Simulation summary

1. Sc6MoO12 [R-3], pH: 7: a Pourbaix diagram (r2SCAN, with tabulated energies of ions and oxides) ΔG_pbx (pH 7, 1.23 V) 0.01 eV/atom, proportion of atoms other than O and H forming aqueous or gaseous species at 1.23 V and pH 7 14 %, volume of oxygen-bearing solid decomposition products relative to the original volume at 1.23 V and pH 7 0.8
2. LaSnOS₂ [P4/nmm]: r²SCAN luminous transmittance T_lum for a 10 nm thin film 61 %, width of the energy range where the principal components of Re ε differ in sign 0.87 eV, ⟨ε_2^inter⟩ (800–2500 nm) 1.7
3. LuNiPb [P-62m]: r²SCAN electric field gradient V_zz at Lu -7.84 ×10²¹ V/m², electric field gradient asymmetry η at the lutetium nucleus 0.49, abs(C_Q) for Lu 661 MHz, highest NQR transition frequency for Lu 138 MHz, electric field gradient V_zz at Pb -20.0 ×10²¹ V/m², electric field gradient asymmetry η at the lead nucleus 0.55
4. KSbO₂ [C2/c]: r²SCAN computed minimum vertical gap between the valence and conduction bands 2.30 eV, computed band gap including spin-orbit coupling 2.29 eV
5. B2 ScIr: r²SCAN ε′(633 nm) -10, imaginary permittivity ε″ at 633 nm 12
6. SrAgZnGa₂ [I-4m2]: GGA-PBEsol lowest optical phonon frequency at Γ (imaginary shown as negative) 50.90 cm-1, phonon-limited basal-plane resistivity at 300 K 22.45 μΩ·cm, ρ_ph(300 K) along c 16.30 μΩ·cm, electron-phonon coupling parameter 0.561, 300 K electron mean free path 6.284 nm
7. LaGdH₂Cl₄ [P-6m2]: r2SCAN+rVV10 net spin moment 0.00 μB/atom
8. (001)-oriented MgPSeS₂ surface [C2/m], Se-terminated, with 2 S beneath: r2SCAN+rVV10 γ_surf 0.12 J m-2
9. Ba₂V₂Se₂OF₂ [I4/mmm], -0.75% uniaxial strain along [100]: r²SCAN (remark: not the ground state) lowest optical phonon frequency at Γ (imaginary shown as negative) 70.95 cm-1
10. Sr₂TeSe₂ [I4/mmm], at 3 GPa: r²SCAN V/N 29.0 Å³/atom
11. Mg₄IrAg₃ [P4/mmm]: r²SCAN (remark: metallic, and in good metals electrons carry most of the heat) bulk/shear modulus ratio 1.96, longitudinal sound velocity 4.38 km s⁻¹, sound velocity v_T (shear mode) 2.42 km s⁻¹, Debye velocity 2.69 km s⁻¹, θ_D 311 K, minimum lattice thermal conductivity κ_min 0.77 W/m-K
12. Ba2CuGa5 [Cmcm]: r²SCAN ε′(633 nm) 3.3, imaginary permittivity ε″ at 633 nm 22
13. NiNpMoO₆ [P-31c]: r2SCAN+U shifted to the HSE06 gap computed onset energy in excess of the band gap E_g 0.30 eV, direct absorption onset at α = 10 μm⁻¹ 1.87 eV, direct optical absorption coefficient α at λ = 589 nm 8.7 per μm, ideal solar cell efficiency for a 0.5 μm thick absorber with direct absorption only 21.8 %
14. Pt₄Al [I4/m]: AM05 density of states N(E) averaged over approximately E_F ± 0.2 eV 1.062 states/eV per atom
15. Cs₂LiAlH₆ [P-3m1]: r²SCAN single-crystal elastic constant C11 39.5 GPa, single-crystal elastic constant C12 14.5 GPa, single-crystal elastic constant C13 0.6 GPa, single-crystal elastic constant C33 66.8 GPa, single-crystal elastic constant C44 9.2 GPa, single-crystal elastic constant C14 1.7 GPa
16. K2Hf2O5 [Pnna]: r²SCAN nearest-neighbour bond length d(Hf–O) 2.01 Å, nearest-neighbour bond length d(K–O) 2.55 Å